DFT results

| compound | symmetry | system | functional | cell volume per atom [A^3/atom] | lab value |
|---|---|---|---|---|---|
| La2Rh3Al | R-3m | - | r2SCAN | 19 | - |
| tetragonal Fe5Pd | P4/mmm | - | r2SCAN | 12 | - |
| perovskite strontium germanate | - | - | r2SCAN | 11 | SrGeO3 (C2/c): volume = 15.91 Å³/atom (293 K, diffraction) |
| orthorhombic Ca2Ir5Si4 | Fmmm | - | r2SCAN | 17 | - |
| orthorhombic Sc3Bi2S | Immm | - | PET-OMAD-S (machine-learned potential) | 23 | - |
| rhombohedral ZnCrF6 | R-3 | - | PBEsol | 12 | - |
| monoclinic Li6Rh4Pd4Pt4Ge3Si3 | C2/m | - | r2SCAN+rVV10 | 13 | - |
| PdCrO2 delafossite | - | - | revPBE | 12 | - |
| triclinic TiNb2Mo6 | P-1 | - | SevenNet-l3i5 (machine-learned potential) | 16 | - |
| Hf3ZnN | C2/m | - | r2SCAN | 16 | - |
| rhombohedral MgCd2Hg2Se5 | R3m | - | r2SCAN+SOC | 28 | - |
| hexagonal zirconium dialuminide | P6/mmm | under uniaxial strain of -4.5% in the [1-100] direction | HSEsol | 17 | - |
| monoclinic cobalt thiocyanate | C2/m | - | r2SCAN+rVV10 | 15 | volume = 16.55 Å³/atom (2 K, diffraction) |
| half-Heusler MgPtSn | - | - | r2SCAN | 21 | - |
| ordered Hf0.5Zr0.5O2 | Cmmm | - | HSEsol | 12 | - |
| tetragonal Cs2SrH2F2 | I4/mmm | - | r2SCAN+rVV10 | 24 | - |